Simulation summary

2H-silicon carbide, under biaxial strain of +1.6% in the (0001) plane
functional: PBE+D3(BJ)
energy relative to the unstrained cell: 9.801 meV/atom
mean in-plane stress, positive in tension: 9.062 GPa

monoclinic Co2F10Mn3 in C2/m, transition: Curie
functional: PBE force theorem
Curie-Weiss temperature by the force theorem: -276 K

monoclinic LiMoO6V in Cm
functional: r2SCAN+U
volume: 11.6 Å³ per atom

cubic F6PdRb2 in Fm-3m
functional: r²SCAN
density: 4.18 g/cm³
cohesive energy: 3.55 eV/atom

full-Heusler InNi2Zr
functional: PBEsol
density: 8.876 g/cm³
mean distance to the nearest neighbour: 2.699 Å
lattice constant a: 6.232 Å
mean distance from the Ni site to its 8 nearest neighbours: 2.699 Å
experiment: a = 6.288 Å

antifluorite lithium telluride, ε_[111] = -1.2%, uniaxial
functional: PBEsol
lowest optical phonon at the zone centre (negative if imaginary): 258.9 cm⁻¹
mean lattice thermal conductivity at 300 K: 8.661 W/(m K)
lattice thermal conductivity across the c axis at 300 K: 8.673 W/(m K)
lattice thermal conductivity along the c axis at 300 K: 8.636 W/(m K)
mean lattice thermal conductivity at 300 K with a single isotope of each element: 9.372 W/(m K)

trigonal BInNP in P3m1
functional: PET-OMAD-S (machine-learned potential)
elastic constant C44: 41.78 GPa
Poisson's ratio (Hill average): 0.287
longitudinal speed of sound in a polycrystal: 6.511 km/s
transverse speed of sound in a polycrystal: 3.558 km/s
elastic Debye temperature: 493.1 K

KPt3Si in Cmcm
functional: r²SCAN
density: 8.65 g/cm³
cohesive energy: 4.82 eV/atom
states at Fermi level: 0.33 per eV per atom

rhombohedral CMn2O6Pb in R-3
functional: r2SCAN+rVV10
computed band gap: 1.00 eV

CsCl-type MgPd in Pm-3m
functional: PBEsol
density of states within about 0.2 eV of the Fermi level: 0.427 states/eV per atom
Drude plasma energy (mean over directions): 7.574 eV
resistivity times mean free path, ρλ (mean over directions): 8.031 10⁻¹⁶ Ω m²

cubic Cs2F6Pb in Fm-3m
functional: r²SCAN
density: 4.93 g/cm³
energy above competing phases: 30 meV/atom
cohesive energy: 3.68 eV/atom

VO in Pmmn
functional: r2SCAN, at 300 K with vibrations
volume at 300 K with vibrations by r2SCAN: 9.84 Å³ per atom
experiment: VO (Fm-3m): volume 8.74 Å³/atom (diffraction)